[PET-MAD-S 1.6 (machine-learned potential)] MgSiPAs (I212121): lowest zone-centre optic mode frequency (negative when imaginary) = 108.7 cm⁻¹
[r²SCAN] Al2 O5 Sr2 (Ima2): total (electronic + ionic) dielectric constant = 14.6
[r2SCAN+rVV10] hafnium diselenide (HfSe2) (P-3m1), temperature: 300: c-axis κ_lat at room temperature from first-principles Boltzmann transport (r²SCAN) = 2.21 W/mK
[r²SCAN] P1 Si1 Zn1 (C2/m) (remark: may be too low, without LO-TO splitting): phonon cutoff frequency = 494 cm⁻¹
[r²SCAN] lithium sulfate (Li2SO4) (Cmcm): V/N = 9.7 Å³ per atom; vs expt.: Li2SO4 (P21/c): volume 11.70 Å³/atom (diffraction)
[PBEsol] Cr6 Nb2 Sn1 (Immm): formation energy = 0.11 eV/atom
[r²SCAN] In1 Ni4 Zn3 (R-3m): formation energy = -0.18 eV/atom
[HSE06] Ag1 F1 S1 (P-1): calculated band-gap energy = 0.00 eV